{"formula": "Mn2P2O7", "sg": "P2_1/c", "xc": "r2SCAN+U", "upper limit of the phonon spectrum [cm-1]": 1212, "frequency of the highest longitudinal optical (LO) mode at the Γ point [cm-1]": 1203, "first moment of the normalized phonon density of states [cm-1]": 474, "Debye temperature from the first moment of the phonon density of states [K]": 910, "largest phonon band gap [cm-1]": 214, "zero-point energy (ZPE) [meV atom⁻¹]": 88.2}
{"formula": "Ta2Zn2O7", "sg": "C2/c", "xc": "r2SCAN meta-GGA", "remark": "has imaginary modes", "upper limit of the phonon spectrum [cm-1]": 968, "frequency of the highest longitudinal optical (LO) mode at the Γ point [cm-1]": 968}
{"formula": "Ca3FeRhO6", "sg": "R-3c", "xc": "r2SCAN+U", "upper limit of the phonon spectrum [cm-1]": 666, "frequency of the highest longitudinal optical (LO) mode at the Γ point [cm-1]": 664, "first moment of the normalized phonon density of states [cm-1]": 322, "Debye temperature from the first moment of the phonon density of states [K]": 618, "largest phonon band gap [cm-1]": 40, "zero-point energy (ZPE) [meV atom⁻¹]": 59.9}
{"formula": "BiCoRuO6", "sg": "P312", "xc": "r2SCAN+U", "remark": "may be too low, without LO-TO splitting", "upper limit of the phonon spectrum [cm-1]": 650}
{"formula": "Ba2CoSi2O7", "sg": "P-421m", "xc": "r2SCAN+U", "upper limit of the phonon spectrum [cm-1]": 1047, "frequency of the highest longitudinal optical (LO) mode at the Γ point [cm-1]": 1041, "first moment of the normalized phonon density of states [cm-1]": 401, "Debye temperature from the first moment of the phonon density of states [K]": 770, "largest phonon band gap [cm-1]": 164, "zero-point energy (ZPE) [meV atom⁻¹]": 74.7}
{"formula": "ZnNa2Ge2S6", "sg": "Cc", "xc": "r2SCAN meta-GGA", "upper limit of the phonon spectrum [cm-1]": 447, "frequency of the highest longitudinal optical (LO) mode at the Γ point [cm-1]": 443, "first moment of the normalized phonon density of states [cm-1]": 207, "Debye temperature from the first moment of the phonon density of states [K]": 397, "largest phonon band gap [cm-1]": 33, "zero-point energy (ZPE) [meV atom⁻¹]": 38.5}
{"formula": "L21 GaNbNi2", "measured": "Debye temperature 240 K (calorimetric, low-temperature specific heat)", "xc": "r2SCAN meta-GGA", "upper limit of the phonon spectrum [cm-1]": 241, "first moment of the normalized phonon density of states [cm-1]": 149, "Debye temperature from the first moment of the phonon density of states [K]": 286, "largest phonon band gap [cm-1]": 0, "zero-point energy (ZPE) [meV atom⁻¹]": 27.7, "isochoric specific heat capacity (298 K) [kJ/(kg K)]": 0.339}
{"formula": "Sr3TeS2", "sg": "P-3m1", "xc": "r2SCAN+rVV10", "upper limit of the phonon spectrum [cm-1]": 267, "frequency of the highest longitudinal optical (LO) mode at the Γ point [cm-1]": 267, "first moment of the normalized phonon density of states [cm-1]": 139, "Debye temperature from the first moment of the phonon density of states [K]": 266, "largest phonon band gap [cm-1]": 0, "zero-point energy (ZPE) [meV atom⁻¹]": 25.8}
{"formula": "Ag6GeO4(SeO4)", "sg": "I41/amd", "xc": "r2SCAN meta-GGA", "remark": "may be too low, without LO-TO splitting", "upper limit of the phonon spectrum [cm-1]": 858}
{"formula": "cobaltite (CoAsS)", "xc": "r2SCAN meta-GGA", "upper limit of the phonon spectrum [cm-1]": 410, "first moment of the normalized phonon density of states [cm-1]": 268, "Debye temperature from the first moment of the phonon density of states [K]": 515, "largest phonon band gap [cm-1]": 0, "zero-point energy (ZPE) [meV atom⁻¹]": 49.9, "isochoric specific heat capacity (298 K) [kJ/(kg K)]": 0.389}
{"formula": "Ba2P2TeO9", "sg": "P-1", "xc": "r2SCAN meta-GGA", "upper limit of the phonon spectrum [cm-1]": 1178, "frequency of the highest longitudinal optical (LO) mode at the Γ point [cm-1]": 1172, "first moment of the normalized phonon density of states [cm-1]": 420, "Debye temperature from the first moment of the phonon density of states [K]": 807, "largest phonon band gap [cm-1]": 146, "zero-point energy (ZPE) [meV atom⁻¹]": 78.2}
{"formula": "vacancy-ordered double perovskite TiRb2Br6", "xc": "r2SCAN+rVV10", "upper limit of the phonon spectrum [cm-1]": 304, "frequency of the highest longitudinal optical (LO) mode at the Γ point [cm-1]": 303, "first moment of the normalized phonon density of states [cm-1]": 104, "Debye temperature from the first moment of the phonon density of states [K]": 200, "largest phonon band gap [cm-1]": 36, "zero-point energy (ZPE) [meV atom⁻¹]": 19.4}
{"formula": "Sc6TeO12", "sg": "R-3", "xc": "r2SCAN meta-GGA", "upper limit of the phonon spectrum [cm-1]": 767, "frequency of the highest longitudinal optical (LO) mode at the Γ point [cm-1]": 767, "first moment of the normalized phonon density of states [cm-1]": 387, "Debye temperature from the first moment of the phonon density of states [K]": 742, "largest phonon band gap [cm-1]": 11, "zero-point energy (ZPE) [meV atom⁻¹]": 71.9}
{"formula": "GaCuLaSrO5", "sg": "Cm", "xc": "r2SCAN meta-GGA", "upper limit of the phonon spectrum [cm-1]": 725, "frequency of the highest longitudinal optical (LO) mode at the Γ point [cm-1]": 721, "first moment of the normalized phonon density of states [cm-1]": 294, "Debye temperature from the first moment of the phonon density of states [K]": 565, "largest phonon band gap [cm-1]": 0, "zero-point energy (ZPE) [meV atom⁻¹]": 54.7}
{"formula": "V2OF5", "sg": "P1", "xc": "r2SCAN+U", "upper limit of the phonon spectrum [cm-1]": 851, "frequency of the highest longitudinal optical (LO) mode at the Γ point [cm-1]": 848, "first moment of the normalized phonon density of states [cm-1]": 324, "Debye temperature from the first moment of the phonon density of states [K]": 622, "largest phonon band gap [cm-1]": 159, "zero-point energy (ZPE) [meV atom⁻¹]": 60.3}
{"formula": "CrMg6S8", "sg": "Fm-3m", "xc": "r2SCAN meta-GGA", "upper limit of the phonon spectrum [cm-1]": 328, "first moment of the normalized phonon density of states [cm-1]": 216, "Debye temperature from the first moment of the phonon density of states [K]": 414, "largest phonon band gap [cm-1]": 0, "zero-point energy (ZPE) [meV atom⁻¹]": 40.2, "isochoric specific heat capacity (298 K) [kJ/(kg K)]": 0.747}
{"formula": "MoSnInO6", "sg": "P4_2nm", "xc": "r2SCAN+U", "upper limit of the phonon spectrum [cm-1]": 791, "first moment of the normalized phonon density of states [cm-1]": 372, "Debye temperature from the first moment of the phonon density of states [K]": 713, "largest phonon band gap [cm-1]": 18, "zero-point energy (ZPE) [meV atom⁻¹]": 69.1, "isochoric specific heat capacity (298 K) [kJ/(kg K)]": 0.397}
{"formula": "ScLaTeO6", "sg": "P-31c", "xc": "r2SCAN meta-GGA", "upper limit of the phonon spectrum [cm-1]": 726, "frequency of the highest longitudinal optical (LO) mode at the Γ point [cm-1]": 726, "first moment of the normalized phonon density of states [cm-1]": 365, "Debye temperature from the first moment of the phonon density of states [K]": 700, "largest phonon band gap [cm-1]": 32, "zero-point energy (ZPE) [meV atom⁻¹]": 67.9}
{"formula": "stannite-type SnMgCu2S4", "xc": "r2SCAN meta-GGA", "upper limit of the phonon spectrum [cm-1]": 377, "frequency of the highest longitudinal optical (LO) mode at the Γ point [cm-1]": 370, "first moment of the normalized phonon density of states [cm-1]": 205, "Debye temperature from the first moment of the phonon density of states [K]": 394, "largest phonon band gap [cm-1]": 49, "zero-point energy (ZPE) [meV atom⁻¹]": 38.2}
{"formula": "V4Fe2Si5", "sg": "Ibam", "xc": "r2SCAN meta-GGA", "upper limit of the phonon spectrum [cm-1]": 557, "first moment of the normalized phonon density of states [cm-1]": 282, "Debye temperature from the first moment of the phonon density of states [K]": 542, "largest phonon band gap [cm-1]": 0, "zero-point energy (ZPE) [meV atom⁻¹]": 52.5, "isochoric specific heat capacity (298 K) [kJ/(kg K)]": 0.510}
{"formula": "NbZnLaBaO6", "sg": "P1", "xc": "r2SCAN meta-GGA", "upper limit of the phonon spectrum [cm-1]": 754, "frequency of the highest longitudinal optical (LO) mode at the Γ point [cm-1]": 754, "first moment of the normalized phonon density of states [cm-1]": 293, "Debye temperature from the first moment of the phonon density of states [K]": 561, "largest phonon band gap [cm-1]": 74, "zero-point energy (ZPE) [meV atom⁻¹]": 54.4}
{"formula": "HfMnBa2O6", "sg": "Fm-3m", "xc": "r2SCAN+U", "upper limit of the phonon spectrum [cm-1]": 748, "first moment of the normalized phonon density of states [cm-1]": 313, "Debye temperature from the first moment of the phonon density of states [K]": 600, "largest phonon band gap [cm-1]": 107, "zero-point energy (ZPE) [meV atom⁻¹]": 58.2, "isochoric specific heat capacity (298 K) [kJ/(kg K)]": 0.334}
{"formula": "Sr6GeO8", "sg": "Fm-3m", "xc": "r2SCAN meta-GGA", "upper limit of the phonon spectrum [cm-1]": 516, "frequency of the highest longitudinal optical (LO) mode at the Γ point [cm-1]": 516, "first moment of the normalized phonon density of states [cm-1]": 258, "Debye temperature from the first moment of the phonon density of states [K]": 495, "largest phonon band gap [cm-1]": 0, "zero-point energy (ZPE) [meV atom⁻¹]": 48.0}
{"formula": "HgGa4As4Se", "sg": "R3m", "xc": "r2SCAN+rVV10", "upper limit of the phonon spectrum [cm-1]": 284, "frequency of the highest longitudinal optical (LO) mode at the Γ point [cm-1]": 283, "first moment of the normalized phonon density of states [cm-1]": 166, "Debye temperature from the first moment of the phonon density of states [K]": 319, "largest phonon band gap [cm-1]": 0, "zero-point energy (ZPE) [meV atom⁻¹]": 30.9}
{"formula": "NaI·2H2O", "sg": "P-1", "xc": "r2SCAN+rVV10", "upper limit of the phonon spectrum [cm-1]": 3657, "frequency of the highest longitudinal optical (LO) mode at the Γ point [cm-1]": 3657, "first moment of the normalized phonon density of states [cm-1]": 930, "Debye temperature from the first moment of the phonon density of states [K]": 1783, "largest phonon band gap [cm-1]": 1876, "zero-point energy (ZPE) [meV atom⁻¹]": 172.9}
{"formula": "La2TeS2", "sg": "P-3m1", "xc": "r2SCAN+rVV10", "upper limit of the phonon spectrum [cm-1]": 300, "frequency of the highest longitudinal optical (LO) mode at the Γ point [cm-1]": 300, "first moment of the normalized phonon density of states [cm-1]": 152, "Debye temperature from the first moment of the phonon density of states [K]": 291, "largest phonon band gap [cm-1]": 37, "zero-point energy (ZPE) [meV atom⁻¹]": 28.2}
{"formula": "SmOF", "sg": "R-3m", "xc": "r2SCAN meta-GGA", "upper limit of the phonon spectrum [cm-1]": 566, "frequency of the highest longitudinal optical (LO) mode at the Γ point [cm-1]": 566, "first moment of the normalized phonon density of states [cm-1]": 281, "Debye temperature from the first moment of the phonon density of states [K]": 539, "largest phonon band gap [cm-1]": 0, "zero-point energy (ZPE) [meV atom⁻¹]": 52.3}
{"formula": "Gd2BaS4", "sg": "Pnma", "xc": "r2SCAN+rVV10", "upper limit of the phonon spectrum [cm-1]": 327, "first moment of the normalized phonon density of states [cm-1]": 169, "Debye temperature from the first moment of the phonon density of states [K]": 324, "largest phonon band gap [cm-1]": 16, "zero-point energy (ZPE) [meV atom⁻¹]": 31.4, "isochoric specific heat capacity (298 K) [kJ/(kg K)]": 0.282}
{"formula": "Ga3Ca3SbSi2O14", "sg": "P321", "xc": "r2SCAN meta-GGA", "upper limit of the phonon spectrum [cm-1]": 1039, "frequency of the highest longitudinal optical (LO) mode at the Γ point [cm-1]": 1037, "first moment of the normalized phonon density of states [cm-1]": 412, "Debye temperature from the first moment of the phonon density of states [K]": 790, "largest phonon band gap [cm-1]": 93, "zero-point energy (ZPE) [meV atom⁻¹]": 76.6}
{"formula": "AuMgCa4", "sg": "F-43m", "xc": "r2SCAN meta-GGA", "upper limit of the phonon spectrum [cm-1]": 215, "first moment of the normalized phonon density of states [cm-1]": 121, "Debye temperature from the first moment of the phonon density of states [K]": 233, "largest phonon band gap [cm-1]": 15, "zero-point energy (ZPE) [meV atom⁻¹]": 22.6, "isochoric specific heat capacity (298 K) [kJ/(kg K)]": 0.379}
{"formula": "Sr6CdSnB6O18", "sg": "R-3", "xc": "r2SCAN meta-GGA", "upper limit of the phonon spectrum [cm-1]": 1367, "frequency of the highest longitudinal optical (LO) mode at the Γ point [cm-1]": 1367, "first moment of the normalized phonon density of states [cm-1]": 467, "Debye temperature from the first moment of the phonon density of states [K]": 896, "largest phonon band gap [cm-1]": 216, "zero-point energy (ZPE) [meV atom⁻¹]": 86.9}
{"formula": "ReNa5O6", "sg": "C2/m", "xc": "r2SCAN meta-GGA", "upper limit of the phonon spectrum [cm-1]": 783, "first moment of the normalized phonon density of states [cm-1]": 328, "Debye temperature from the first moment of the phonon density of states [K]": 630, "largest phonon band gap [cm-1]": 36, "zero-point energy (ZPE) [meV atom⁻¹]": 61.1, "isochoric specific heat capacity (298 K) [kJ/(kg K)]": 0.599}